{"formula": "C2/c Ta2O5(110) on F-43m GaN(110)", "xc": "r²SCAN+rVV10", "work of interfacial separation [J m⁻²]": 1.40, "minimum interfacial distance [Å]": 1.94, "dipole potential step across the interface [eV]": -0.38}
{"formula": "cadmium in tantalum at 550 K", "xc": "DFT (r2SCAN)", "GB segregation free energy [eV]": -0.420, "segregation energy at the most favorable site [eV]": -0.324, "solute-induced volume change ΔV per solute atom [Å³]": 1.522}
{"formula": "BaInSn2", "sg": "Pnma", "xc": "DFT (r2SCAN)", "plasma energy [eV]": 3.36, "Fermi velocity vF (rms) [×10⁵ m/s]": 6.45, "ρ·λ [×10⁻¹⁶ Ω m²]": 29.5, "ωp,min [eV]": 1.91, "plasma frequency along the direction where it is highest [eV]": 5.11, "resistivity–mean free path product along the best axis [×10⁻¹⁶ Ω m²]": 13.3}
{"formula": "ZrGeO4", "sg": "No. 88", "expt.": "bulk modulus = 238 GPa (high-pressure angle-dispersive powder X-ray diffraction)", "xc": "PET-OMAD, Reuss's bound at 300 K, on a structure that the potential relaxed and DFT didn't", "bulk modulus B [GPa]": 207}
{"formula": "Cd2AuPuO6", "sg": "No. 12", "xc": "r²SCAN+U", "EFG tensor eigenvalue Vzz for Cd [×10²¹ V/m²]": -7.78, "EFG asymmetry parameter η at the Cd site": 0.94}
{"formula": "DyScSe3", "sg": "Pnma", "xc": "r²SCANh", "remark": "4f levels left out", "calculated min. direct gap [eV]": 2.39, "calculated E_gap with SO coupling [eV]": 2.11}
{"formula": "BaMgBiF", "sg": "No. 129", "xc": "r²SCAN+rVV10", "r.m.s. amplitude of thermal vibration of F along the c-axis at T = 298 K [Å]": 0.124, "rms displacement of F perpendicular to c at 298 K [Å]": 0.118}
{"formula": "Mn4WIn3", "sg": "No. 123", "xc": "MACE-MPA-0 (machine-learned potential)", "lowest optical-branch frequency at the BZ center (negative for an imaginary mode) [cm⁻¹]": 52.90}